[r2SCAN meta-GGA] tetragonal YFe2Ge2 in I4/mmm, no. 139, paired Fe-on-Ge and Ge-on-Fe antisites, charge: 0: energy to exchange two nearby atoms = 2.30 eV
[r2SCAN meta-GGA] orthorhombic Ti6InAl5 in Immm, no. 71: magnetic moment = 0.00 μB/atom
[r²SCAN+SOC] monoclinic Sr3Si2P4 in C2/c, no. 15, electron carriers: Seebeck coefficient at 300 K (doping 1e+20 per cm³) = -89 μV/K, Seebeck coefficient at 300 K (doping 1e+21 per cm³) = -36 μV/K
[r²SCAN+rVV10] film of rock-salt HoAs(100) on fcc Pt(100), coincidence cell 4: work of separation = 3.21 J/m², shortest distance across = 2.72 Å, contact potential = -1.82 eV
[r2SCAN meta-GGA] tetragonal Pt8Li in I4/mmm, no. 139, on the lattice of Pt8Cu: bulk modulus = 234 GPa
[DFT (PBEsol)] tetragonal MoWIrCo in P4/mmm, no. 123, 1 + 1 superlattice: formation energy = -0.14 eV/atom
[r2SCAN meta-GGA] tetragonal MnNi2Al2 in I4mm, no. 107: formation energy = -0.49 eV/atom
[r²SCAN+U shifted to the HSE06 gap] Rb2UIBr5 in Cm: refractive index at long wavelengths = 1.77, electronic permittivity = 3.14, refractive index at 589 nm = 1.82, birefringence at long wavelengths = 0.024, birefringence at 589 nm = 0.032, Abbe number = 23
[HSE06 hybrid DFT] hexagonal Zr2N2Po in P63/mmc, no. 194: theoretical band gap = 0.00 eV
[r2SCAN meta-GGA] hexagonal TbZnSn in P63/mmc, no. 194: states at Fermi level with spin-orbit coupling = 0.15 per eV per atom
[r2SCAN meta-GGA] rhombohedral NaAgCl3 in R-3c, no. 167: colour CIELAB (L*) = 48, colour CIELAB (a*) = -4, colour CIELAB (b*) = 14, colour CIELAB (C*) = 14
[DFT (PBEsol)] MgRhCoSi in F-43m, (110) surface, 8.2 Å film: theoretical band gap = 0.00 eV
[r2SCAN meta-GGA] vanadium diselenide, iodine-on-selenium substitution (I_Se) in a sheet, 4.17% I: height between the outermost atoms = 3.581 Å, mean distance from the doped site to its 3 nearest neighbours = 2.798 Å, change in area per atom = 1.771 %
[r2SCAN meta-GGA] SrNiAs in P-6m2: field gradient Vzz (Sr) = -4.06 ×10²¹ V/m², field gradient's asymmetry (Sr) = 0.00, quadrupole coupling size (Sr) = 30.0 MHz, highest NQR line (Sr) = 4.99 MHz, field gradient Vzz (Ni) = 0.76 ×10²¹ V/m², field gradient's asymmetry (Ni) = 0.00
[r²SCAN+U] triclinic MgCrV(PO4)2F2 in P-1, no. 2: electrons per atom (filled shells, Cr 3d) = 4.0, band centre from the valence band top (filled shells, Cr 3d) = -3.59 eV, electrons per atom (filled shells, V 3d) = 3.0, band centre from the valence band top (filled shells, V 3d) = -2.20 eV, electrons per atom (filled shells, P 3p) = 1.0, band centre from the valence band top (filled shells, P 3p) = -6.51 eV
[r2SCAN meta-GGA] Ca3Co4P4 in I-43m: quadrupole coupling size (Co) = 0.506 MHz, highest NQR line (Co) = 0.108 MHz, field gradient Vzz (P) = -3.67 ×10²¹ V/m², field gradient's asymmetry (P) = 0.00
[r2SCAN meta-GGA] tetragonal ytterbium(II) fluoride in P42/mnm, no. 136: colour CIELAB (L*) = 36, colour CIELAB (a*) = -12, colour CIELAB (b*) = 0.00, colour CIELAB (C*) = 12
[r2SCAN meta-GGA] tialite (aluminium titanate) (remark: without LO-TO splitting): highest zone-center phonon = 896 cm-1
[r2SCAN meta-GGA] tetragonal CoNi2ZnN in P4/mmm, no. 123: permittivity at 633 nm (ε1) = 2.0, permittivity at 633 nm (ε2) = 13
[r2SCAN meta-GGA] tetragonal MgTa2Ru3 in P4/mmm, no. 123: elastic constant (C11) = 394 GPa, elastic constant (C12) = 138 GPa, elastic constant (C13) = 93.0 GPa, elastic constant (C33) = 311 GPa, elastic constant (C44) = 96.7 GPa, elastic constant (C66) = 119 GPa
[r²SCAN with HSE06 band edges] cubic perovskite strontium metasilicate, interstitial strontium (Sr_i), in the growth that favours it most (remark: further charges may be stable): formation energy with Fermi level in mid gap = 11.97 eV
[r²SCAN+rVV10] HfI2Cl2 in P2/c: quadrupole coupling size (I) = 304 MHz, highest NQR line (I) = 87.2 MHz, field gradient Vzz (Cl) = -7.15 ×10²¹ V/m², field gradient's asymmetry (Cl) = 0.66, quadrupole coupling size (Cl) = 14.1 MHz, highest NQR line (Cl) = 7.55 MHz
[vdW-DF3-opt1] rhombohedral Mg4Au2Sn in R-3m, no. 166: density of states within about 0.4 eV of the Fermi level = 0.331 states/eV per atom
[r²SCAN+rVV10] Sb0.08Te0.64S0.28 glass (remark: a learned potential made the glass): density = 5.063 g/cm³, Young's modulus = 18.7 GPa, mean coordination = 2.25, mean bond length = 2.664 Å, formation energy = 0.0725 eV/atom
[r²SCAN+rVV10] monoclinic CsSrNbS4 in P21/m, no. 11 (remark: elastically unstable): elastic constant (C44) = 6.8 GPa, elastic constant (C55) = 10.6 GPa, elastic constant (C66) = -5.0 GPa, elastic constant (C15) = -10.1 GPa, elastic constant (C25) = -0.3 GPa, elastic constant (C35) = 1.0 GPa
[HSE06 hybrid DFT] tetragonal LiPbSb in P4/nmm, no. 129: theoretical least direct gap = 1.18 eV, theoretical band gap with spin-orbit coupling = 0.00 eV
[PBEsol+DMFT] orthorhombic Fe14AlSi in Cmmm, no. 65: largest lasting moment of a d shell in the paramagnet = 2.029 μB, largest instantaneous moment of a d shell = 2.432 μB
[HSE06 hybrid DFT] cubic SrCu3Sn4O12 in Im-3, no. 204, 3d5/2 core orbital of strontium: binding energy from the valence band top = 129.47 eV
[r²SCAN+rVV10] tetragonal AgIn3As2S2 in P-4m2, no. 115, at 600 K: cubic forces at classical thermal displacements percent of harmonic = 29, four phonon percent of heat carrying phonons scattering = 47, tunnelling percent of conductivity = 19
[r²SCAN+U+rVV10] tetragonal KVCl4 in I-4, no. 82: energy above hull = 100 meV/atom, density = 2.31 g/cm³
[r²SCAN shifted to the HSE06 gap] Ag2Sc2TiS6 in P-31m: refractive index at long wavelengths = 3.15, electronic permittivity = 9.92, refractive index at 589 nm = 3.95, birefringence at long wavelengths = 0.009, birefringence at 589 nm = 0.540, onset of direct absorption at 1 per μm = 1.68 eV
[r²SCAN+U] 4H-strontium manganite (remark: has imaginary modes; without LO-TO splitting): highest zone-center phonon = 829 cm-1 [observed: SrMnO3 (Pm-3m): highest zone-centre phonon = 508 cm⁻¹ (polycrystal, 95.8% dense, 80 K, Raman)]